{"formula": "Sr2Au4In5", "sg": "Immm", "xc": "r2SCAN meta-GGA", "N_4d(EF) of Sr in states/(eV·Sr atom)": 0.38, "N_5d(EF) of Au in states/(eV·Au atom)": 0.070, "N_5s(EF) of In in states/(eV·In atom)": 0.070, "N_5p(EF) of In in states/(eV·In atom)": 0.41}
{"formula": "a-ZrSiO4", "case": "Na in an interstitial position, site-averaged value, EF = Ev, μ(Na) = E(bcc Na) per atom", "xc": "r2SCAN meta-GGA", "remark": "the same calculation in HSE06 failed its lab check; a learned potential made the glass", "defect formation energy E_f in the +1 charge state [eV]": -4.53, "defect formation energy E_f in the 0 charge state [eV]": -0.64}
{"formula": "CuPt-type InGaP2(10-11)", "xc": "r²SCAN+rVV10", "remark": "may be polar", "surface formation energy [J m⁻²]": 1.07}
{"formula": "Ti3Ru2Ga", "sg": "P4/mmm", "case": "on the lattice of Ti3Fe2Ga", "xc": "MACE-MPA-0 (machine-learned potential)", "lowest optical phonon frequency at Γ (imaginary shown as negative) [cm-1]": 112.9}
{"formula": "triclinic C13H14N2O6", "sg": "P1, #1", "xc": "r²SCAN+rVV10", "N 2p orbital occupancy per atom": 3.2, "occupied N 2p band center relative to the valence band maximum [eV]": -6.17}
{"formula": "orthorhombic Cs2RbGaBi2", "sg": "Ibam, #72", "xc": "r²SCAN+rVV10", "formation energy relative to the convex hull [meV atom⁻¹]": 22, "E_coh per atom [eV/atom]": 2.23, "theoretical density [g/cc]": 5.23, "heat of formation with spin-orbit effects included [eV/atom]": -0.473}
{"formula": "orthorhombic BaNb2O6", "sg": "Pmma, #51", "xc": "r2SCAN meta-GGA", "volume per atom [Å³ per atom]": 14.1, "expt.": "BaNb2O6 (P21/c): volume = 13.86 Å³/atom (diffraction)"}
{"formula": "NbGa31Sb8As24", "sg": "R3m", "xc": "r²SCAN+rVV10", "theoretical density [g/cc]": 5.42, "energy relative to competing phases [meV atom⁻¹]": 68, "E_coh per atom [eV/atom]": 3.40, "density of states at the Fermi level [per eV per atom]": 0.00}
{"formula": "orthorhombic CsIO3", "sg": "Pmn21, #31", "xc": "MACE-MPA-0 (machine-learned potential)", "volume per atom [Å³ per atom]": 22.1, "expt.": "CsIO3 (R3m): volume = 20.37 Å³/atom (296 K, diffraction)"}
{"formula": "amorphous silicon (ρ = 2.378 g/cm³)", "xc": "r²SCAN+rVV10", "remark": "a learned potential made the glass", "p [GPa]": 2.1}
{"formula": "tetragonal Rh8Ir", "sg": "I4/mmm, #139", "xc": "r2SCAN meta-GGA", "Rh 4d orbital occupancy per atom": 8.1, "normalized first moment of the occupied Rh 4d projected density of states about EF [eV]": -3.18, "Ir 5d orbital occupancy per atom": 7.8, "normalized first moment of the occupied Ir 5d projected density of states about EF [eV]": -3.79}
{"formula": "monoclinic Bi4MgO9", "sg": "P2/c, #13", "xc": "r2SCAN meta-GGA", "root-mean-square displacement of oxygen atoms along a at 298 K [Å]": 0.112, "rms displacement of O along the b axis at 298 K [Å]": 0.092, "u_rms of O along c at 298 K [Å]": 0.103}